Computed values

| compound | symmetry | case | measured | theory | result |
|---|---|---|---|---|---|
| cubic FeHfTe | F-43m, cubic | temperature: 300 | - | r2SCAN meta-GGA | largest eigenvalue of κ$_{lat}$ (r2SCAN, phonon BTE, T = 300 K) 22.19 W/(m·K); isotopically pure average lattice thermal conductivity at 300 K (r2SCAN, BTE) 23.40 W/(m·K); four-phonon contribution to the total scattering rate of heat-carrying phonons at 300 K (BTE, r2SCAN) 3 %; MFP below which phonons contribute 50% of κ$_{lat}$ at 300 K (r²SCAN, BTE) 52.8 nm; aa component of the lattice thermal conductivity tensor at 300 K (BTE with r2SCAN force constants) 22.19 W/(m·K); κ$_{lat}$,b (300 K, BTE, r2SCAN) 22.19 W/(m·K) |
| cubic KTl$_{2}$Bi | Fm-3m, cubic | - | - | r2SCAN meta-GGA | solar absorptance of a flat surface 46 %; localized surface plasmon resonance quality factor −ε$_{1}$/ε$_{2}$ at 300 nm 1.49; reflectivity at 300 nm 69 %; visible light transmission (VLT) at 10 nm film thickness 15 %; 300 nm reflectivity contrast between light polarizations 0 points; ratio of the second-largest to the largest principal plasma energy 1 |
| hexagonal InGaO$_{3}$ | P6$_{3}$/mmc, hexagonal | P = 6 GPa | InGaO3 (β-Ga2O3 type, C2/m) at ambient pressure: band gap 3.3 eV (approximate) | GW (G0W0@PBE) | computed E$_{gap}$ 3.23 eV |
| RuNbN2 | P-3m1 | - | - | PET-MAD-S 1.6 (machine-learned potential) | volume 10.7 Å3/atom |
| NbWAlC | P63mc | - | - | DFT (PBEsol) | formation energy per atom -0.33 eV atom⁻¹ |
| tetragonal YbNiZnSi$_{2}$ | I-4m2, tetragonal | - | - | r2SCAN meta-GGA | formation energy per atom -0.60 eV atom⁻¹ |
| WSiAs | P4/nmm | - | - | PET-OMAD-S (machine-learned potential) | polycrystalline shear modulus in the Voigt-Reuss-Hill approximation 75.19 GPa; polycrystalline Young's modulus (Hill) 197.7 GPa; c$_{11}$ 212.3 GPa; c$_{12}$ 163.8 GPa; c$_{13}$ 133.4 GPa; c$_{33}$ 330.9 GPa |
| geikielite (MgTiO3) | R-3 | at 5 GPa | MgTiO3 (R-3): bulk modulus 161 GPa (single crystal, high-pressure single-crystal X-ray diffraction) | PET-OMAD-S (machine-learned potential) | B$_{0}$ 191 GPa |
| ScSbCl6 | R3 | - | - | r2SCAN+rVV10 | formation energy per atom -1.77 eV atom⁻¹ |
| rhombohedral Ni$_{2}$FeSbO$_{6}$ | R3, rhombohedral | - | - | r2SCAN+U | largest atomic magnetic moment 3.95 μB; volume magnetization μ$_{0M}$ 0.55 T; energy change from FM to the most stable non-FM ordering -41.2 meV per magnetic atom |
| tetragonal BeF$_{2}$ | I-4, tetragonal | - | BeF2 (amorphous, glass): density 1.99 g/cm³; BeF2 (phase not stated): cohesive energy 5.187 eV per atom | DFT (PBE) | density ρ 1.30 g/cc; energy relative to the most stable decomposition products 41 meV/atom; cohesive energy 5.23 eV atom⁻¹ |
| orthorhombic LaTaON$_{2}$ | Ima2, orthorhombic | - | LaTaON2 (perovskite): optical gap 2.0 eV (powder, 298 K, diffuse reflectance onset) | HSE06 hybrid DFT | computed E$_{gap}$ 2.16 eV |